DFT results

Calculations on LiScP2O7 (lithium scandium diphosphate) (P21, no. 4) (at 600 K) with r2SCAN yield a 100 × F_cubic/F_harmonic at classical thermal displacements of 19, a percentage share of four-phonon interactions in the scattering of heat-conducting phonons of 31 and a wave-like tunneling share of κL in percent of 36.
Calculations on Ca2Ag2Ga (C2/m) with r2SCAN yield a Ca 3d projected DOS at the Fermi level (states/eV per Ca atom) of 0.51, an Ag 4d projected DOS at the Fermi level (states/eV per Ag atom) of 0.052, a Ga 4s projected DOS at the Fermi level (states/eV per Ga atom) of 0.037 and a Ga 4p projected DOS at the Fermi level (states/eV per Ga atom) of 0.96.
Calculations on Ga4SnS7 (Pc) with r2SCAN (remark: signs depend on the cell's orientation) yield a Pockels coefficient r21 of 1.27 pm/V, a Pockels coefficient r53 of -1.14 pm/V, a Pockels coefficient r42 of 0.98 pm/V and a Pockels coefficient r62 of 0.23 pm/V.
With r2SCAN, we obtain for Zn4Ba3Si2 (C2/m, no. 12) a bulk modulus B of 41 GPa.
Calculations on CdCaSrAs2 (Cmc21, no. 36) with r²SCAN+rVV10 yield a distance to the convex hull of 0.0 meV atom⁻¹, an atomisation energy per atom of 3.49 eV/atom and a mass per unit volume of 4.92 g cm⁻³.
With r²SCAN+rVV10, we obtain for P4mm BaTiO3(110) on Fd-3m Ge(110), fit 2 a work of separation of 1.22 J/m², a minimum interfacial distance of 1.89 Å and an interface dipole Δ of -1.26 eV.
Calculations on Sr3TeO6 (P21/c) (at 600 K) with r2SCAN yield a cutoff frequency for 50% of the phonon heat transport in 100 nm grains of 57 cm-1 and a cutoff frequency for 90% of the phonon heat transport in 100 nm grains of 197 cm-1.
With r2SCAN, we obtain for ZnCu4Sr2Ge3 (P-4m2, no. 115) an imaginary dielectric function ε2 (interband only) at 3 eV of 6.9 and an imaginary dielectric function ε2 (interband only) at 5 eV of 7.1.
Calculations on TaNbPt (Fmmm) with SevenNet-l3i5 (machine-learned potential) (remark: doubtful: it relaxed to a cell whose proportions differ from the given one's by over 8%) yield an E_f of -0.4 eV/atom.
Calculations on In2Be2Si2O7 (Pc, no. 7) with r²SCAN with independent particles and HSE06's gap, at 589 nm yield a double refraction at 589 nm (if that is longer than the direct-gap wavelength) of 0.344 and a real part of the refractive index at 589 nm (provided the direct gap exceeds the photon energy) of 2.06.
Calculations on positive charge carriers (holes) in Ruddlesden–Popper Sn2Ba3O7 with r²SCAN with spin–orbit coupling yield a max. power factor/τ (T = 300 K) of 20 ×10¹⁰ W/(m K² s), a max. power factor/τ (T = 600 K) of 28 ×10¹⁰ W/(m K² s) and a max. power factor/τ (T = 900 K) of 34 ×10¹⁰ W/(m K² s).
With r²SCAN+rVV10, we obtain for C4H2N3S2 (P-1, no. 2) an atomic volume of 12 Å3/atom. Measurements on it find a volume of 13.08 Å³/atom (323 K, diffraction).
With r2SCAN, we obtain for PtNi7Co4H (P4/mmm, no. 123) a magnetic moment of 1.0 μB per atom.
With r²SCAN+U, we obtain for CuNd2Ge2O8 (Cm, no. 8) (remark: 4f levels left out) a distance to the convex hull of 0.0 meV atom⁻¹, a mass per unit volume of 6.21 g cm⁻³ and a non-4f contribution to the total magnetic moment of 0.00 μB per formula unit.
With r2SCAN, we obtain for GaMg (Pmma, no. 51) a bare conduction-electron plasma energy Ep of 9.25 eV, a minimum unscreened plasma energy over polarizations of 8.63 eV, an energy of the lowest-lying plasmon of 13.24 eV, a plasmonic quality factor −ε1/ε2 at 633 nm of 1.8, a solar absorptivity of the opaque material of 14 % and a T_lum (film thickness 10 nm) of 23 %.
With r²SCAN+U, we obtain for BaTi8O16 (C2/c) a bulk modulus B of 134 GPa.